Calculated properties

tetrafluorophosphorane (Cmcm, no. 63) was studied in r2SCAN+rVV10, where its net spin moment equals 0.00 μ_B/atom.
In the lab, GeTe (R3m) at ambient pressure shows a refractive index of 6 (polycrystal, 298 K, zero-frequency limit, electronic part only). Within r2SCAN+rVV10, γ-germanium monotelluride (at p = 2 GPa) is found to have a RI at 193 nm of 1.774 and an imaginary refractive index (193 nm) of 1.616.
Within r2SCAN+U, olivine-type CoCaGeO<sub>4</sub> is found to have a magnetization of 0.39 T.
Within r2SCAN meta-GGA, W<sub>5</sub>Ti (Cmmm, no. 65) is found to have an abs. cross section per particle volume (small sphere in water, 400–700 nm) of 11 μm²/μm³ and an abs. cross section per particle volume (small sphere in water, 700–1350 nm) of 4.0 μm²/μm³.
Sc<sub>3</sub>SiN (Cmcm, no. 63) was studied in r2SCAN meta-GGA, where its number of 3d electrons per scandium atom in filled states equals 1.8, its scandium 3d band centre (filled states only, Fermi level at zero) equals -2.11 eV, its number of 3p electrons per silicon atom in filled states equals 3.3, its silicon 3p band centre (filled states only, Fermi level at zero) equals -2.53 eV, its number of 2p electrons per nitrogen atom in filled states equals 4.2 and its nitrogen 2p band centre (filled states only, Fermi level at zero) equals -4.09 eV.
Within r2SCAN meta-GGA, RuLaCa<sub>2</sub>O<sub>6</sub> (P-1, no. 2) (temperature: 300 K) is found to have a phonon frequency below which 50% of the heat is carried for a grain size of 100 nm of 64 cm⁻¹ and a phonon frequency below which 90% of the heat is carried for a grain size of 100 nm of 239 cm⁻¹.
NbHf<sub>2</sub>YO<sub>8</sub> (I-4m2, no. 119) was studied in DFT (PBEsol), where its average volume per atom equals 13.4 Å^3/atom.
Cr<sub>3</sub>SeI<sub>6</sub>Br (P3m1, no. 156) was studied in r2SCAN with spin–orbit coupling, where its Cr orbital moment for magnetization along the c axis equals 0.041 Bohr magnetons and its orbital moment of Cr for a-axis magnetisation equals 0.038 Bohr magnetons.
Within HSE06 hybrid DFT, a neutral cadmium vacancy defect (site 1 of 2) in Zn<sub>4</sub>Cd<sub>2</sub>MgS<sub>7</sub> (Cm, no. 8) (28-atom simulation cell) (remark: doubtful: the moment doesn't fit the electron count, so bands are partly filled on this k-mesh) is found to have a theoretical widest band gap in the vicinity of the Fermi level of 2.377 eV, a theoretical ε(lowest unoccupied) − ε(highest occupied) of 0.000 eV, a total spin moment per cell of 1.501 Bohr magnetons and a maximum atom-resolved spin moment of 0.397 Bohr magnetons.
Cr<sub>2</sub>Y<sub>2</sub>C<sub>3</sub> (C2/m, no. 12) was studied in r2SCAN meta-GGA, where its ΔH<sub>f</sub> equals -0.32 eV/atom.
La2Ni2Sn3 (Cmcm) was studied in r2SCAN meta-GGA, where its average interband ε₂ between 800 and 2500 nm equals 29.
Within r2SCAN+rVV10, SrUZrS6 (P-31c) is found to have a zz component of the Zr electric-field-gradient tensor in its principal axis system of -2.39 ×10²¹ V/m², a Zr quadrupolar asymmetry parameter η<sub>Q</sub> of 0.00, an absolute value of the nuclear quadrupole coupling constant of zirconium of 10.2 MHz, a highest ν<sub>NQR</sub>(Zr) of 3.05 MHz, a zz component of the S electric-field-gradient tensor in its principal axis system of 1.39 ×10²¹ V/m² and a S quadrupolar asymmetry parameter η<sub>Q</sub> of 0.64.
Within time-dependent r2SCAN, Re8RuOs (Amm2) is found to have a TDDFT principal electron energy-loss peak position of 29.0 eV.
niobium indium carbide MAX phase (P6<sub>3</sub>/mmc, no. 194) was studied in r2SCAN meta-GGA, where its single-axis rms displacement u<sub>rms</sub> (Nb, 298 K) equals 0.055 Å, its single-axis rms displacement u<sub>rms</sub> (In, 298 K) equals 0.077 Å and its single-axis rms displacement u<sub>rms</sub> (C, 298 K) equals 0.065 Å.
Ag6S2F (C2/m) was studied in r2SCAN meta-GGA, where its Fermi-level density of states equals 0.12 per eV per atom.
Within r2SCAN meta-GGA, CrTi<sub>5</sub> (Cmmm, no. 65) is found to have a bare plasma frequency ω<sub>pl</sub> of 2.96 eV, an rms electron group velocity at E<sub>F</sub> of 2.68 ×10⁵ m/s, a λ × ρ<sub>0</sub> of 16.2 ×10⁻¹⁶ Ω m², a lowest Drude plasma frequency of 2.78 eV, a largest principal plasma frequency of 3.28 eV and a ρλ along the most favorable axis of 13.4 ×10⁻¹⁶ Ω m².
Within r2SCAN meta-GGA, InSc<sub>4</sub> (I4/m, no. 87) is found to have an average interband ε₂ between 800 and 2500 nm of 34.
Measurements on Hf (P63/mmc) find a volume of 22.35 Å³/atom (diffraction). hafnium (R-3m, no. 166) was studied in r2SCAN-L, where its average volume per atom equals 22.4 Å^3/atom.
Within r2SCAN with spin–orbit coupling, PdBa<sub>2</sub>PoO<sub>6</sub> (Fm-3m, no. 225) is found to have a VB spin splitting of 0.00 meV, a valence-band spin-splitting strength α<sub>v</sub> of 0.00 eV Å, a conduction band spin-splitting energy of 0.00 meV and a CB spin-splitting coefficient α of 0.00 eV Å.
arsenic(III) oxide (P2<sub>1</sub>, no. 4) was studied in r2SCAN+rVV10 and r2SCAN, where its elastic stiffness C44 equals 8.7 GPa, its elastic stiffness C55 equals 12.1 GPa, its elastic stiffness C66 equals 25.8 GPa, its elastic stiffness C15 equals -5.3 GPa, its elastic stiffness C25 equals 2.4 GPa and its elastic stiffness C35 equals -3.2 GPa.
In experiments on Mn2P (hexagonal, P-62m), the ordered moment is 1.68 μB (for Mn, 4.2 K, Mn II site). dimanganese phosphide (P4/nmm, no. 129) was studied in r2SCAN meta-GGA, where its maximum spin moment within an atomic sphere equals 3.45 Bohr magnetons.
ordered LaI<sub>0.5</sub>Cl<sub>2.5</sub> (Pm, no. 6) was studied in r2SCAN+rVV10, where its average QTAIM atomic volume of La equals 20.1 Å^3, its average QTAIM atomic volume of I equals 42.0 Å^3 and its average QTAIM atomic volume of Cl equals 27.7 Å^3.
GaPtNb (F-43m, no. 216) was studied in r2SCAN meta-GGA, where its elastic stiffness C11 equals 250 GPa, its elastic stiffness C12 equals 147 GPa and its elastic stiffness C44 equals 95.2 GPa.
PtZnTiMg (F-43m, no. 216) was studied in HISS, where its DOS near E<sub>F</sub> (about ±0.2 eV) equals 0.373 states/eV per atom and its Fermi velocity averaged over the Fermi surface equals 3.785 10⁵ m/s.
In<sub>2</sub>CuAsTe<sub>2</sub> (I-4m2, no. 119) was studied in r2SCAN with spin–orbit coupling (remark: The undoped crystal's own electrons and holes change the coefficient by 10 μV/K or more up to 10¹⁹ per cm³ at 300 K, up to 10¹⁹ at 600 K and up to 10²⁰ at 900 K, and the second set's often at heavier doping and lower temperature too. Those values, of which some even have their sign reversed, hang on the gap, and on giving electrons and holes the same relaxation time. r2SCAN usually makes a gap too narrow. HSE06 gives these bands a gap of 0.44 eV), where its intrinsic a-axis conductivity per unit relaxation time (σ<sub>a</sub>/τ) at room temperature equals 0.28 ×10¹⁸ per Ω m s, its intrinsic a-axis conductivity per unit relaxation time (σ<sub>a</sub>/τ) at T = 600 K equals 0.86 ×10¹⁸ per Ω m s, its intrinsic a-axis conductivity per unit relaxation time (σ<sub>a</sub>/τ) at T = 900 K equals 1.8 ×10¹⁸ per Ω m s, its undoped electrical conductivity over relaxation time along the c axis at 600 K equals 0.83 ×10¹⁸ per Ω m s and its undoped electrical conductivity over relaxation time along the c axis at 900 K equals 1.7 ×10¹⁸ per Ω m s.
Ga<sub>3</sub>Zn<sub>2</sub>Sr (P6/mmm, no. 191) was studied in r2SCAN meta-GGA, where its real relative permittivity (n² − k²) at 633 nm equals -9.3 and its optical dielectric constant (imaginary part, 633 nm) equals 21.
HgO (P3221) was studied in LDA (VWN), where its theoretical E<sub>g</sub>^dir equals 1.540 eV.
Ti5CoSb2 (I4/mcm) was studied in r2SCAN meta-GGA, where its shear modulus equals 57 GPa and its Young's modulus of elasticity equals 148 GPa.
Within r2SCAN+U, Fe<sub>3</sub>CoBi<sub>4</sub>O<sub>12</sub> (P1, no. 1) is found to have an absolute value of the spin moment μ<sub>S</sub> at the Co site (SOC included) of 2.74 Bohr magnetons and an absolute value of the spin moment μ<sub>S</sub> at the Fe site (SOC included) of 3.75 Bohr magnetons.
Si on Ga's site next to Zn on Ga's site in β-Ga2O3 (C2/m) was studied in HSE06 hybrid DFT, where its binding energy E<sub>b</sub> (> 0 is attractive) for Si<sub>Ga</sub><sup>+</sup> + Zn<sub>Ga</sub><sup>0</sup> -> (Si<sub>Ga</sub>-Zn<sub>Ga</sub>)<sup>+</sup> equals 0.29 eV and its binding energy E<sub>b</sub> (> 0 is attractive) for Si<sub>Ga</sub><sup>+</sup> + Zn<sub>Ga</sub><sup>-</sup> -> (Si<sub>Ga</sub>-Zn<sub>Ga</sub>)<sup>0</sup> equals 0.55 eV.
Within r2SCAN+rVV10 with HSE06 band edges, cubic AlAs(110) on Nowotny–Juza LiZnN(110) is found to have a valence-band edge of AlAs above that of LiZnN of 0.33 eV and a conduction-band edge of AlAs above that of LiZnN of 0.41 eV.
The (010) surface of Ag3Zn3Al2 (C2/m) (4.6 Å film) was studied in DFT (PBEsol), where its DOS near E<sub>F</sub> (about ±0.2 eV) equals 0.506 states/eV per atom.